Simulation summary

In experiments on NiCrO4 (Cmcm), the volume is 11.51 Å³/atom (diffraction). With r2SCAN+U, we obtain for nickel chromate (NiCrO4) [Cmcm] a volume of 11.6 Å³/atom.

With r2SCAN, we obtain for V3As2 [P4/m] a mean interband ε2 from 800 to 2500 nm of 32.

With r2SCAN+rVV10 with HSE06 band edges, we obtain for tin monoxide monolayer on a niobium(100) electrode (remark: the sheet didn't stay whole; this method failed a lab check: a barrier's change between two contacts, against spectra) an electron barrier of 2.009 eV and a hole barrier of 1.979 eV.

Calculations on OsSrNa2O6 [Fm-3m] with r2SCAN (remark: doubtful) yield a hole mass (harmonic mean over directions) of 2.866 m_e.

With HSE06+D3, we obtain for C5N4 [R3c] a lowest optical phonon at the zone centre (negative if imaginary) of 45.06 cm⁻¹.

With WC+SOC, we obtain for Ru2NiAl3 [P-3m1] (at 2.5 GPa) a calculated band gap of 0.00 eV.

Calculations on In4SbPBi2 [I-4] ((001) biaxial strain, ε = +3%) with vdW-DF3-opt2 yield a lowest optical phonon at the zone centre (negative if imaginary) of 29.48 cm⁻¹.

With r2SCAN+U+rVV10, we obtain for NH4Ti(C2O4)2·2H2O [P6422] a shear modulus of 12.8 GPa, a Young's modulus of 35.3 GPa, a Poisson ratio of 0.38, a density of 1.86 g/cm³, a hydrostatic bulk modulus of 48.4 GPa and a universal anisotropy index of 0.29.